First-principles data

PET-OMAD, quasi-harmonic to first order, at constant pressure (on a structure that the potential relaxed and DFT didn't) run on Rh2Te3 (R-3c) finished: Cp at room temperature (MLIP) = 120.5 J/(mol K)
PET-OMAD-S (machine-learned potential) run on Hf3Ge (Pm-3n) finished: wavenumber of the lowest-lying optical phonon at the Brillouin zone centre (negative if imaginary) = 68.34 cm⁻¹, directionally averaged linear coefficient of thermal expansion (CTE) at room temperature = 9.363 10⁻⁶/K, macroscopic Grüneisen parameter at room temperature = 1.506, constant-pressure heat capacity (Cp) at room temperature = 98.52 J/(mol K), S(298.15 K) = 170.68 J/(mol K)
PET-OMAD-S (machine-learned potential) run on rock-salt indium monophosphide (InP) (Fm-3m) finished: directionally averaged linear coefficient of thermal expansion (CTE) at room temperature = 15.54 10⁻⁶/K, macroscopic Grüneisen parameter at room temperature = 1.923, constant-pressure heat capacity (Cp) at room temperature = 48.96 J/(mol K), S(298.15 K) = 74.72 J/(mol K); vs experimental value: InP (F-43m): Grüneisen parameter 0.6 (high-temperature value, thermal expansion), standard entropy 59.8 J/(mol K) (298 K); InP (cubic, F-43m): linear thermal expansion coefficient 4.5 10⁻⁶/K; InP (zincblende, F-43m): heat capacity 45.2 J/(mol K) (298 K)
PBEsol, harmonic run on Zn4RbP3 (P4/mmm) finished: ω_max (PBEsol phonons) = 318 cm⁻¹, most negative imaginary-mode wavenumber calculated with the PBEsol functional (0 if none) = 0 cm⁻¹, lowest ω_opt(Γ) (PBEsol, negative if imaginary) = 52 cm⁻¹, harmonic Cv(298 K) from PBEsol = 187.2 J/(mol K), average Rb vibrational frequency (PBEsol) = 65 cm⁻¹, 1D u_rms (Rb, 298 K, PBEsol) = 0.153 Å
DFT-PBEsol run on Al2ScN3 (P3m1) finished: wavenumber of the lowest-lying optical phonon at the Brillouin zone centre (negative if imaginary) = 118.1 cm⁻¹, directionally averaged linear coefficient of thermal expansion (CTE) at room temperature = 3.023 10⁻⁶/K, CTE perpendicular to c at room temperature = 3.089 10⁻⁶/K, linear expansion coefficient α∥c at room temperature = 2.890 10⁻⁶/K, macroscopic Grüneisen parameter at room temperature = 0.676, constant-pressure heat capacity (Cp) at room temperature = 100.20 J/(mol K)
DFT-PBEsol run on metallic silver (Ag) finished: directionally averaged linear coefficient of thermal expansion (CTE) at room temperature = 16.86 10⁻⁶/K, macroscopic Grüneisen parameter at room temperature = 2.447, constant-pressure heat capacity (Cp) at room temperature = 25.32 J/(mol K), S(298.15 K) = 41.31 J/(mol K); vs experimental value: linear thermal expansion coefficient 19.7 10⁻⁶/K (fcc, 293 to 313 K), Grüneisen parameter 2.4 (fcc, 298 K, from expansion, compressibility and heat capacity), heat capacity 25.2 J/(mol K) (293 K, purest), standard entropy 42.6 J/(mol K) (298.15 K, evaluated compilation)
PET-OMAD-S (machine-learned potential) run on antiperovskite Sc3InC (Pm-3m) finished: directionally averaged linear coefficient of thermal expansion (CTE) at room temperature = 7.679 10⁻⁶/K, macroscopic Grüneisen parameter at room temperature = 1.154, constant-pressure heat capacity (Cp) at room temperature = 109.95 J/(mol K), S(298.15 K) = 133.05 J/(mol K)
PBEsol, quasi-harmonic to first order, at constant pressure run on NbSiP (P4/nmm) finished: Cp at room temperature (PBEsol) = 64.5 J/(mol K)